* orthorhombic lutetium copper oxide (LuCuO3) in Pnma, #62, at 600 K: DFT-r2SCAN κ_L ∥ a (within one 100 nm grain) 2.0 W/m-K, lattice thermal conductivity κ_L of an individual 100 nm crystallite along the b axis 4.4 W/m-K, phonon thermal conductivity in the c direction inside one 100 nm grain 2.5 W/m-K
* monoclinic yttrium scandium nitride (YScN2) in C2/m, #12, (010) slab, 9.9 Å film: DFT-PBEsol calculated band gap E_g 0.57 eV
* orthorhombic strontium cadmium oxide (SrCd2O3) in Cmmm, #65: BLYP lowest optical phonon frequency at Γ (imaginary shown as negative) -162.3 1/cm
* rhombohedral LuGd7Si6O24 in R3, #146: r2SCAN+U ΔSCF, scaled to measurement energy of the first 4f→5d absorption band of Ce³⁺ 3.80 eV, Ce³⁺ 5d → 4f emission band position 3.48 eV
* o-HfO2 in Pca21, #29, F_{O}–V_{Hf}: DFT-r2SCAN (remark: F_O–v_Hf(-5) may not be converged; F_O–v_Hf can rearrange into a lower defect) (−3/−5) level relative to the valence band maximum 5.24 eV
* CoAl(110) on AlF3(10−10) (rhombohedral trifluoride structure): r2SCAN+rVV10 separation between the metal and substrate slabs 3.00 Å
* MgB4 in Pnma: DFT (LDA) lattice constant a 5.418 Å, lattice parameter b 4.344 Å, length of lattice vector c 7.308 Å [experiment: a = 5.464, b = 4.428, c = 7.472 Å (diffraction, on the paper's own axes)]
* trigonal intermetallic Zr10Ga4Sn3 in P31m, #157, N_{i} center: DFT-r2SCAN single-atom nitrogen binding energy in the host 3.43 eV, ΔV_rel(N_i) -0.8 Å³, Δμ_tot of the cell upon incorporation of a single N atom 0.00 μB